According to PBEsol+DMFT, PdSn2 [Fm-3m] (+3% axial strain along [001] at fixed cross-section) has an electronic heat capacity coefficient γ of 2.955 mJ/(mol K²). When PdSn2 (I41/acd) is measured, the Sommerfeld coefficient is 5.13 mJ/(mol K²) (at low temperatures, from the heat capacity, on a single crystal). According to PBEsol+DMFT, Hf5MoCo4 [P4/mmm] (under +1.5% shear between [100] and [001]) has an electronic heat capacity coefficient γ of 42.80 mJ/(mol K²). At the PBEsol+DMFT level, Cr2FeGaN [P4/mmm] ((001) plane strained biaxially by -1.2%) shows an electronic heat capacity coefficient γ of 32.420 mJ/(mol K²). According to PBEsol+DMFT, the (001) surface of Mo3Al2C [P4132] (3.4 Å film) has an electronic heat capacity coefficient γ of 19.224 mJ/(mol K²). According to PBEsol+DMFT, Ta4Pd [Fmmm] has an electronic heat capacity coefficient γ of 12.405 mJ/(mol K²). At the PBEsol+DMFT level, RuSn2 [I4/mcm] ((110) plane strained biaxially by -1%) shows an electronic heat capacity coefficient γ of 5.337 mJ/(mol K²). At the PBEsol+DMFT level, MgV4InN2 [P-6m2] shows an electronic heat capacity coefficient γ of 20.032 mJ/(mol K²). According to PBEsol+DMFT, V6Zn2N [P4/mmm] has an electronic heat capacity coefficient γ of 27.162 mJ/(mol K²). At the PBEsol+DMFT level, Ni7Cd [Fm-3m] shows an electronic heat capacity coefficient γ of 121.76 mJ/(mol K²). At the PBEsol+DMFT level, V3Pt5 [Cmmm] shows an electronic heat capacity coefficient γ of 26.744 mJ/(mol K²). At the PBEsol+DMFT level, Na2LiNiH6 [Fm-3m] shows an electronic heat capacity coefficient γ of 6.54 mJ/(mol K²). At the PBEsol+DMFT level, Ti2CuAg3 [P-6m2] shows an electronic heat capacity coefficient γ of 13.704 mJ/(mol K²).